{"formula": "V2Fe3Zn2", "sg": "Cmmm", "xc": "DFT (r2SCAN)", "largest spin moment within a sphere [μB]": 2.46}
{"formula": "CeYGeCl2", "sg": "P3m1", "xc": "r²SCAN+rVV10", "largest spin moment within a sphere [μB]": 1.01}
{"formula": "FeNi3Zn2", "sg": "P4/mmm", "xc": "DFT (r2SCAN)", "largest spin moment within a sphere [μB]": 3.09}
{"formula": "RbUTiO5", "sg": "C2/c", "xc": "r²SCAN+U", "largest spin moment within a sphere [μB]": 0.90, "mean spin splitting in the top 1 eV of filled states [eV]": 0.004, "mean spin splitting in the bottom 1 eV of empty states [eV]": 0.027}
{"formula": "Na3Y2PuSe6", "sg": "C2/m", "xc": "r²SCAN+rVV10", "largest spin moment within a sphere [μB]": 4.81}
{"formula": "IrMoO6", "sg": "P2_1/c", "xc": "DFT (r2SCAN)", "largest spin moment within a sphere [μB]": 0.56, "mean spin splitting in the top 1 eV of filled states [eV]": 0.014, "mean spin splitting in the bottom 1 eV of empty states [eV]": 0.012}
{"formula": "RaFe2Se4", "sg": "I4/m", "xc": "r²SCAN+rVV10", "largest spin moment within a sphere [μB]": 3.24}
{"formula": "Ca2Co", "sg": "Pnma", "xc": "r²SCAN+rVV10", "largest spin moment within a sphere [μB]": 1.72, "best other order less best altermagnet [meV per magnetic atom]": -2.5}
{"formula": "HgCo2Cl6", "sg": "C2/c", "xc": "r²SCAN+U+rVV10", "largest spin moment within a sphere [μB]": 2.57, "best other order less best altermagnet [meV per magnetic atom]": -0.7}
{"formula": "La6FeTe2", "sg": "P-62m", "xc": "r²SCAN+rVV10", "largest spin moment within a sphere [μB]": 2.54}
{"formula": "La2Cu2O5", "sg": "P4_2/m", "xc": "r²SCAN+U", "largest spin moment within a sphere [μB]": 0.60, "best other order less best altermagnet [meV per magnetic atom]": -15}
{"formula": "Cs2Mn3Te4", "sg": "Ibam", "xc": "r²SCAN+rVV10", "largest spin moment within a sphere [μB]": 4.32, "best other order less best altermagnet [meV per magnetic atom]": -108}
{"formula": "LiBaPuSe3", "sg": "Cmcm", "xc": "r²SCAN+rVV10", "largest spin moment within a sphere [μB]": 4.80}
{"formula": "ZrCoAs2", "sg": "P4/nmm", "xc": "DFT (r2SCAN)", "largest spin moment within a sphere [μB]": 1.01}
{"formula": "Cs3La2PaS6", "sg": "C2/m", "xc": "r²SCAN+rVV10", "largest spin moment within a sphere [μB]": 1.00}
{"formula": "ScCr6P4", "sg": "P-6m2", "xc": "DFT (r2SCAN)", "largest spin moment within a sphere [μB]": 2.79}
{"formula": "Ag2NiVSe4", "sg": "P-42m", "xc": "r²SCAN+rVV10", "largest spin moment within a sphere [μB]": 0.81}
{"formula": "CeAg2In", "sg": "Fm-3m", "xc": "DFT (r2SCAN)", "largest spin moment within a sphere [μB]": 0.99, "experimental value": "ordered moment 0.97 μB (L2_1 (Heusler), for Ce, neutron diffraction)"}
{"formula": "Bi2CoTiO6", "sg": "Pm", "xc": "r²SCAN+U", "largest spin moment within a sphere [μB]": 2.51}
{"formula": "orthorhombic BFO", "xc": "r²SCAN+U", "largest spin moment within a sphere [μB]": 3.95, "mean spin splitting in the top 1 eV of filled states [eV]": 0.032, "mean spin splitting in the bottom 1 eV of empty states [eV]": 0.015, "best other order less best altermagnet [meV per magnetic atom]": 27, "experimental value": "BiFeO3 (R3c): ordered moment 3.9 μB (for Fe, give or take 0.2, including the spin that spreads onto neighbouring oxygen, at 5 K, by inelastic neutron scattering, on a single crystal)"}
{"formula": "Rb2Ag2USe4", "sg": "C2/m", "xc": "r²SCAN+rVV10", "largest spin moment within a sphere [μB]": 2.04}
{"formula": "VFeP", "sg": "Pnma", "xc": "DFT (r2SCAN)", "largest spin moment within a sphere [μB]": 0.66}
{"formula": "Ti6VS12", "sg": "C2/m", "xc": "DFT (r2SCAN)", "largest spin moment within a sphere [μB]": 2.07}
{"formula": "V3Al", "sg": "P4/mmm", "xc": "DFT (r2SCAN)", "largest spin moment within a sphere [μB]": 1.54}